Simulation summary

Q: What does r2SCAN give for CaAu₂Sb (Pmmm)?
A: The bulk modulus is 64 GPa.

Q: What does r2SCAN give for Er(SO₄)(OH) (P2₁/c)?
A: The bulk modulus is 76 GPa.

Q: What does r2SCAN+U give for Ba₂BiCoO₆ (I4/mmm)?
A: The bulk modulus is 119 GPa.

Q: What does r2SCAN+rVV10 give for cubic InP (F4̄3m)?
A: The bulk modulus is 71 GPa.
In the lab, InP (F-43m) shows a bulk modulus of 71.1 GPa.

Task: estimate the r2SCAN result for SrPtAl₂Si (I4mm).
Answer: bulk modulus 93 GPa

Task: estimate the r2SCAN+rVV10 result for La₄Bi₂AsP (P2/m).
Answer: bulk modulus 63 GPa

Q: What does r2SCAN give for BaNi₂Si (Pmmn)?
A: The bulk modulus is 70 GPa.

Q: What does r2SCAN give for MgCoSn (Pnma)?
A: The bulk modulus is 71 GPa.

Q: What does r2SCAN give for Hf₂CdN (Cmcm)?
A: The bulk modulus is 145 GPa.

Q: What does r2SCAN give for ScMgPd₂Ga₂ (P3̄m1)?
A: The bulk modulus is 105 GPa.

Task: estimate the r2SCAN result for NiPt (Pmmn).
Answer: bulk modulus 231 GPa

Task: estimate the r2SCAN result for Eu₂O₂(SO₄) (C2/c).
Answer: bulk modulus 119 GPa

Task: estimate the Stillinger-Weber (force field) result for CdZn₃Te₃S (Amm2).
Answer: bulk modulus 59 GPa

Q: What does rVV10 give for BiSbTe₅ (Cm)?
A: The bulk modulus is 18 GPa.

Task: estimate the r2SCAN result for chalcopyrite AgGaTe₂.
Answer: bulk modulus 46 GPa
Experiment gives AgGaTe2 (I-42d) a bulk modulus of 35.7 GPa (chalcopyrite).

Task: estimate the PBEsol result for Nb6IrAl (Pm-3).
Answer: bulk modulus 205 GPa

Task: estimate the r2SCAN+rVV10 result for C12H24N2O2 (P21/c).
Answer: bulk modulus 15 GPa

Task: estimate the r2SCAN result for Cs₄Mg₂SnSi (Amm2).
Answer: bulk modulus 12 GPa

Q: What does r2SCAN give for Pd9Al2Te (P4/mmm)?
A: The bulk modulus is 168 GPa.

Q: What does r2SCAN give for Ba₃Rh₇B₂ (R3̄m)?
A: The bulk modulus is 113 GPa.

Task: estimate the B3LYP result for α-ZrW₂O₈.
Answer: bulk modulus 95 GPa
When ZrW2O8 (P213) is measured, the bulk modulus is 104.3 GPa (0 K, resonant ultrasound).

Task: estimate the HSE06 result for Ti4ZnInC2 (P-6m2).
Answer: bulk modulus 138 GPa

Q: What does r2SCAN give for Sc₂SeS (P6̄m2)?
A: The bulk modulus is 95 GPa.

Q: What does r2SCAN+rVV10 give for Ba₄HfS₆ (R3̄c)?
A: The bulk modulus is 50 GPa.